DFT results

* URhIn5 (P4/mmm): r2SCAN meta-GGA theoretical band gap Eg 0.00 eV; vs observed: band gap = 0 eV (metallic, no gap)
* LiYSe2 (R-3m): GW (G0W0@r²SCAN) theoretical band gap Eg 3.07 eV
* Co4Zn3 (I4/mmm): r2SCAN meta-GGA theoretical band gap Eg 0.00 eV
* ordered Hg0.25Cd0.75Te (I-42m): HSE06 hybrid DFT theoretical band gap Eg 1.08 eV; vs observed: Hg0.25Cd0.75Te (alloy, F-43m): optical gap = 1.03 eV (film, electrodeposited, annealed at 300 C, optical absorption)
* HgTe6 (C2): r²SCAN+rVV10 theoretical band gap Eg 0.75 eV
* C16H28Cl2N4NiO8 (P-1): r²SCAN+rVV10 theoretical band gap Eg 2.49 eV
* NaHgInBr6 (P312): r2SCAN meta-GGA theoretical band gap Eg 2.37 eV
* PdCu2Ag (P4/mmm): MS2 theoretical band gap Eg 0.00 eV
* TiV3O6 (R3): HSE06 hybrid DFT theoretical band gap Eg 1.17 eV
* PtSnO4 (P2/m): HSE06 hybrid DFT theoretical band gap Eg 2.59 eV
* Cs3BO3 (Pbam): r2SCAN meta-GGA theoretical band gap Eg 3.16 eV
* delta-AlO(OH) (Pmn21): HSE06 hybrid DFT theoretical band gap Eg 7.88 eV